Calculated properties

We ran r2SCAN+rVV10 and r2SCAN on Ag2ZnI4 (Pmn21) (remark: signs depend on the cell's orientation) and found that its e15 is 0.11 C/m2, its e24 is 0.12 C/m2, its e31 is 0.16 C/m2, its e32 is 0.12 C/m2 and its e33 is -0.17 C/m2.
When Ti(0001) on V2AlC(0001) is calculated with r2SCAN+rVV10, the work of separation is 5.33 J/m2, the shortest nearest-neighbor distance across the interface is 2.72 Å and the ΔΦ (film relative to the substrate) is -0.136 eV.
When sphalerite-type CdSe is calculated with DD-r2SCANH, the theoretical band gap is 1.63 eV. As measured, it has a band gap of 1.7 eV (sphalerite, 300 K, direct).
When Ca8MgRh2 (C2/m) is calculated with r2SCAN, the mean atomic volume is 31.6 Å³/atom.
We ran GW (G0W0 from r2SCAN) on Mg2MnBr6 (P-31m) and found that its theoretical band gap is 5.57 eV.
We ran r2SCAN on YTaN2O (P3_221) and found that its theoretical minimum direct energy gap is 2.160 eV. In experiments on YTaN2O (alloy, Pnma), the band gap is 2.1 eV (diffuse reflectance).
We ran r2SCAN+rVV10 on Sr2NI (P6_3/mmc) and found that its abs(C_Q) for N is 0.526 MHz, its N NQR frequency ν_NQR (highest line) is 0.394 MHz, its V_zz(I) is 17.7 ×10²¹ V/m², its quadrupole asymmetry parameter for iodine is 0.00, its abs(C_Q) for I is 295 MHz and its I NQR frequency ν_NQR (highest line) is 88.6 MHz.
We ran r2SCAN+U on KFePtO4 (Pmmn) and found that its site magnetic moment (max.) is 3.99 μB, its volume magnetization μ_0M is 0.00 T and its lowest energy among non-FM spin configurations, referenced to FM is -2 meV per magnetic atom.
When a random solid solution of AlxGa1−xP (x = 0.369) (F-43m) is calculated with r2SCAN, the enthalpy of mixing is 2.7 meV per atom, the Ω (regular solution model) is 0.023 eV per shared site, the ρ is 3.46 g cm⁻³ and the volume in excess of the Vegard's law prediction is 0.0 %.
When Ti3S4SeTe (P3m1) (at 2 GPa) is calculated with LDA, the density of states within about 0.2 eV of the Fermi energy is 0.338 states/eV per atom.
We ran r2SCAN+U on NiRhF4 (P-1) and found that its electron mass 29° off the [11−1] direction is 1.3 m₀, its electron mass 12° off the [011] direction is 3.7 m₀ and its electron mass 11° off the [1−11] direction is 15 m₀.
When Zr5Se4 (I4/m) is calculated with r2SCAN, the G is 34.7 GPa, the Young's modulus (Y) is 91.6 GPa, the Poisson ratio is 0.32, the ρ is 6.41 g cm⁻³, the bulk modulus is 83.6 GPa and the universal elastic anisotropy index is 1.6.
When ScSbSe3 (P2_1/m) is calculated with PBEsol, the ρ is 5.057 g cm⁻³, the mean NN distance is 2.677 Å, the lattice parameter a is 6.602 Å, the lattice parameter b is 3.900 Å, the cell angle beta (conventional cell) is 103.3 ° and the Sb-site bond length averaged over the 6 nearest neighbours is 2.890 Å.
We ran r2SCAN+rVV10 on a Sb2OSe2(100) slab (P4/nmm) (remark: perhaps lowered by a distortion) and found that its E_surf is 0.27 J/m2.
We ran r2SCAN on HfNb3 (Immm) and found that its second-order elastic constant C44 is 47.3 GPa, its second-order elastic constant C55 is 24.2 GPa and its second-order elastic constant C66 is 45.1 GPa.
When erlichmanite (OsS2) is calculated with r2SCAN+D3, the mean atomic volume is 14.8 Å³/atom. Experimentally, it has a volume of 14.79 Å³/atom (diffraction).
When MnPd4Ag3 (I4/mmm) is calculated with r2SCAN, the Mn atomic magnetic moment μ(Mn) is 4.23 μB and the Pd atomic magnetic moment μ(Pd) is 0.10 μB.
When conduction-band electrons in SrCF (C2/m) is calculated with r2SCAN+SOC, the absolute Seebeck coefficient S(T = 600 K) at doping level N = 1e+18 cm⁻³ is -659 μV/K, the absolute Seebeck coefficient S(T = 600 K) at doping level N = 1e+19 cm⁻³ is -461 μV/K, the absolute Seebeck coefficient S(T = 600 K) at doping level N = 1e+20 cm⁻³ is -268 μV/K and the absolute Seebeck coefficient S(T = 600 K) at doping level N = 1e+21 cm⁻³ is -109 μV/K.
We ran r2SCAN+SOC on HfBe5 (P6/mmm) (remark: The undoped crystal's own electrons and holes change the coefficient by 10 μV/K or more up to 10²¹ per cm³ at 300 K, up to 10²¹ at 600 K and up to 10²¹ at 900 K, and the second set's often at heavier doping and lower temperature too. Those values hang on the overlap, and on giving electrons and holes the same relaxation time. HSE06 gives these bands no gap) and found that its conductivity-to-relaxation-time ratio (undoped, a direction, 300 K) is 290 ×10¹⁸ per Ω m s, its conductivity-to-relaxation-time ratio (undoped, a direction, 600 K) is 290 ×10¹⁸ per Ω m s, its conductivity-to-relaxation-time ratio (undoped, a direction, 900 K) is 300 ×10¹⁸ per Ω m s, its intrinsic σ/τ along c at room temperature is 290 ×10¹⁸ per Ω m s, its intrinsic σ/τ along c at 600 K is 290 ×10¹⁸ per Ω m s and its intrinsic σ/τ along c at 900 K is 300 ×10¹⁸ per Ω m s.
We ran r2SCAN+rVV10 on Cs3YSc2Te6 (C2/m) and found that its theoretical band gap is 1.23 eV.
When N on Si's site next to interstitial H in diamond cubic Si (Fd-3m) is calculated with HSE06, the binding energy (> 0 is attractive) for N(Si)^- + H(i)^+ -> (N(Si)-H(i))^0 is 2.42 eV.
We ran r2SCAN on a self-trapped electron polaron in foordite (SnNb2O6) and found that its E_ST is 0.18 eV, its energy level below the conduction band minimum is 0.91 eV and its distortion energy E_dist is 0.73 eV.
When SrIn4 (Cmcm) is calculated with r2SCAN, the mean atomic volume is 28.4 Å³/atom.
When a CaPt/Al2O3 gate stack is calculated with r2SCAN with HSE06 band edges (remark: a learned potential made the glass; doubtful), the E_F − E_v at the interface is 4.96 eV.